First-principles data

| Formula | Symmetry | Case | experimental value | Method | Remark | Result |
|---|---|---|---|---|---|---|
| La4Ti3O12 | R-3 | - | - | r2SCAN meta-GGA | - | position of the strongest infrared absorption band 252 cm⁻¹; integrated molar absorption coefficient of the strongest IR band 4792 km/mol; total integrated IR intensity 27993 km/mol; max. polar LO freq. 743 cm⁻¹ |
| P63mc AlN(11-20) on Pna21 CdP2(100) | - | - | - | r²SCAN+rVV10 with HSE06 band edges | - | valence band offset (AlN relative to CdP2) -1.69 eV; conduction band offset (AlN relative to CdP2) 1.84 eV |
| BaSc2Pt2 | I4/mmm | - | - | r2SCAN meta-GGA | - | N(EF) including spin-orbit coupling 0.54 per eV per atom |
| rhombohedral Pd20Te7(11-20) with a hexagonal Zr5Al3C(10-11) overlayer | - | - | - | r²SCAN+rVV10 | - | work per unit area to separate the interface into two free surfaces 3.63 J/m2; shortest interatomic distance across the interface 2.09 Å; ΔΦ (Zr5Al3C relative to Pd20Te7) -1.12 eV |
| Bi2RuScO6 | P4/mmm | on the lattice of Bi2RuFeO6 | - | r2SCAN meta-GGA | - | ⟨dNN⟩ 2.105 Å; average nearest-neighbor distance at the 6-coordinate Sc site 1.995 Å |
| NbW3S4Se4 | P-6m2 | neutral tungsten-on-selenium antisite (site 2 of 2), 36-atom cell, from the pure elements | - | rev-vdW-DF2 | - | formation energy E_f 4.51 eV |
| Tl4TeBr2 | I-42d | - | - | r²SCAN+rVV10 shifted to the HSE06 gap | - | no(589 nm) 3.44; refractive index at 589 nm for light polarized along c 3.34 |
| CrRhPt | I4mm | - | - | r2SCAN meta-GGA | - | calculated band gap including spin-orbit coupling 0.00 eV |
| Y3CuGa3Ge2 | P-62m | - | - | r2SCAN meta-GGA | - | Vzz at the Ga nucleus -4.85 ×10²¹ V/m²; asymmetry parameter η of the Ga EFG tensor 0.53; magnitude of the Ga quadrupole coupling constant 20.1 MHz; highest Ga NQR frequency 10.5 MHz; Vzz at the Ge nucleus -11.7 ×10²¹ V/m²; asymmetry parameter η of the Ge EFG tensor 0.00 |
| wurtzite HgS | - | - | HgS (cinnabar (alpha), P3121): band gap = 2.1 eV (direct) | HSEsol | - | calculated energy gap 0.36 eV |
| Am(HF)(BF4)2F | P21/m | - | - | r2SCAN meta-GGA | - | Am-site μ_spin magnitude (incl. SOC) 5.18 μ_B; total spin moment M_spin with spin–orbit coupling (SOC) 5.82 μB per formula unit |
| Ag3Sc3HfS8 | C2/m | - | - | r2SCAN meta-GGA | has imaginary modes | maximum imaginary frequency in the phonon spectrum (given as negative) -42 cm⁻¹; frequency of the highest phonon mode 370 cm⁻¹; highest LO phonon frequency at Γ 370 cm⁻¹ |
| PaUSbN2 | I4mm | - | - | r2SCAN meta-GGA | - | calculated band gap of the insulating spin channel 0.45 eV |
| SrLaPt2Zn2 | P-3m1 | - | - | HSE06 hybrid DFT | - | cell volume per atom 23.5 Å³/atom |
| hexagonal La2O3 | - | - | bulk modulus = 113 GPa (powder, high-pressure equation of state) | HSE06+D3 | - | incompressibility 131 GPa |
| PuAlSiH | P-6m2 | - | - | r2SCAN meta-GGA | - | spectral reflectance R(λ) at 450 nm 48 %; spectral reflectance R(λ) at 550 nm 46 %; spectral reflectance R(λ) at 633 nm 43 %; spectral reflectance R(λ) at 650 nm 44 % |
| VOSe | P3m1 | - | - | r²SCAN+rVV10 | - | magnetic moment 0.39 μB/atom |
| YMgZn | Pnma | - | - | r2SCAN meta-GGA | - | Vzz at the Zn nucleus -1.20 ×10²¹ V/m²; asymmetry parameter η of the Zn EFG tensor 1; magnitude of the Zn quadrupole coupling constant 3.55 MHz; highest Zn NQR frequency 0.939 MHz |
| PdPuCl6 | C2/m | - | - | r²SCAN+rVV10 | - | Pd 4d orbital occupancy per atom 8.7; centre of gravity of the occupied Pd 4d states with respect to the top of the valence band -2.07 eV; Pu 6d orbital occupancy per atom 2.1; Pu 5f orbital occupancy per atom 5.0; centre of gravity of the occupied Pu 5f states with respect to the top of the valence band -1.33 eV; Cl 3p orbital occupancy per atom 5.2 |
| Y6ZrO12 | R-3 | - | - | r2SCAN meta-GGA | - | rms atomic displacement of yttrium per Cartesian direction at 0 K 0.035 Å; rms atomic displacement of zirconium per Cartesian direction at 0 K 0.033 Å; rms atomic displacement of oxygen per Cartesian direction at 0 K 0.056 Å |
| Ca2PbO4 | P-62m | - | - | r2SCAN meta-GGA | - | incompressibility 115 GPa |
| TaCr | Pm-3m | - | - | PET-OMAD-S (machine-learned potential) | - | vL (polycrystal) 4.585 km s⁻¹; isotropic aggregate VS 2.035 km s⁻¹; Debye characteristic temperature from elastic data 281.6 K |
| Al3O3N | R-3m | silicon on the aluminum site, site 9d at 0.5 0 0.5 | - | r²SCAN with HSE06 band edges | further charges may be stable | transition level ε(1+/1-) measured from the VBM 5.63 eV; transition level ε(1+/1-) measured down from the CBM 0.23 eV |
| YCuS2 | Pnma | phosphorus on the sulfur site, site 4c at 0.46 0.25 0.75, in the growth that favours it most | - | r²SCAN with HSE06 band edges | - | formation energy at the VBM for charge state -1 2.38 eV |
| ZnGeO3 | Amm2 | +3% uniaxial strain along [010] | - | r2SCAN meta-GGA | - | maximum distance from Zn to its first-shell neighbors 2.101 Å; average lateral strain -1.113 % |
| La2BiCuS5 | Pnma | - | - | r2SCAN meta-GGA | - | valence-band separation Ev1 − Ev2 0.00 eV |
| LaIrAl2 | R-3m | - | - | r2SCAN meta-GGA | - | heat of formation -0.79 eV atom⁻¹ |
| alpha-quartz SiO2 | P3221 | pair made of sulfur on the oxygen site and tin on the silicon site | - | r2SCAN meta-GGA | S_O–Sn_Si(+3) may not be converged | metastable transition level ε(3+/2+) measured from the VBM 0.39 eV |
| ZrIr | Cmcm | (010) face, Zr termination above Ir | - | r2SCAN meta-GGA | - | half the trace of the surface stress tensor (tensile positive) 1.7 N/m |
| crystalline MgMo on amorphous Al2O3 | - | - | - | r2SCAN meta-GGA | a learned potential made the glass | electrode work function (WF) after interface cleavage 3.614 eV; work of separation W_sep without relaxation 2.441 J/m2 |
| La2Zn2AsSbO2 | P4mm | +0.8% biaxial strain in the (001) plane | - | HSE06 hybrid DFT | - | wavenumber of the lowest-lying optical phonon at the Brillouin zone centre (negative if imaginary) 53.91 cm⁻¹ |
| Y6BeBr10 | P-1 | - | - | r²SCAN+rVV10 | - | m(Be) -0.04 μ_B |